zinc-blende InP (space group F-43m), -3% uniaxial strain along [001]
functional: DFT-HSE06
theoretical Eg (direct): 1.404 eV
expt.: unstrained InP (cubic (-43m), F-43m): band gap 1.35 eV

In2SeS (space group P-6m2)
functional: GW (G0W0@PBE)
theoretical Eg (direct): 1.137 eV

cubic perovskite barium zirconate, initial space group P4mm
functional: HSE06@PBE
theoretical Eg (direct): 5.305 eV
expt.: smallest direct gap 4.86 eV (cubic perovskite, UV-visible transmittance)

ScAlN2 (space group P-4m2)
functional: WC
theoretical Eg (direct): 2.861 eV

half-Heusler NbRuSb
functional: DFT-PBEsol
theoretical Eg (direct): 1.403 eV

rock-salt lithium bromide (space group Fm-3m, no. 225)
functional: PBE0@PBE
theoretical Eg (direct): 7.067 eV
expt.: band gap 7.95 eV (NaCl structure)

zinc-blende boron phosphide, at a pressure of 6 GPa
functional: DFT-PBE
theoretical Eg (direct): 3.447 eV
expt.: BP (F-43m): smallest direct gap 4.25 eV (film, photo- and electroreflectance)

corundum-type indium(III) sulfide, (0001) slab, 8.7-Å-thick slab
functional: HSE06@PBE
theoretical Eg (direct): 2.752 eV
expt.: bulk In2S3 (β, I41/amd): smallest direct gap 2.03 eV (300 K, optical)

rock-salt barium telluride (space group Fm-3m, no. 225)
functional: PBE+D4
theoretical Eg (direct): 1.951 eV

Zn4SeS3 (space group P-43m, no. 215), at a pressure of 5 GPa
functional: PBE+U
theoretical Eg (direct): 2.074 eV

Sn2SeTe (space group R-3m, no. 166), (11-20) slab, 8.8-Å-thick slab
functional: HSE03
theoretical Eg (direct): 1.060 eV

PtS (space group P42/mmc)
functional: PBEsol+SOC
theoretical Eg (direct): 0.385 eV
expt.: optical gap 0.8 eV (tetragonal, B17, polycrystal)